DFT results

* ZnGeAsP [Cc]: hybrid DFT (HSE06) formation energy from the elements -0.25 eV atom⁻¹
* Tl2Ac2SnTe5 [Cm]: r2SCAN+rVV10 formation energy from the elements -1.10 eV atom⁻¹
* alpha-quartz germania: r2SCAN+rVV10 formation energy from the elements -1.80 eV atom⁻¹; vs measured: formation enthalpy -550 kJ/mol (298 K, thermochemical tables)
* tantalum digermanide [I4/mmm]: r2SCAN+rVV10 formation energy from the elements -0.19 eV atom⁻¹
* rutile-type manganese(II) fluoride: r2SCAN+rVV10 formation energy from the elements -2.91 eV atom⁻¹; vs measured: formation enthalpy -803 kJ/mol (298 K)
* Fe$_{2}$SrNaO$_{6}$ [R3]: DFT (r2SCAN) formation energy from the elements -1.81 eV atom⁻¹
* Rh$_{2}$PtO$_{4}$ [R$\bar{3}$m]: DFT (r2SCAN) formation energy from the elements -0.72 eV atom⁻¹
* CoMnF6 [P312]: r2SCAN+U formation energy from the elements -2.47 eV atom⁻¹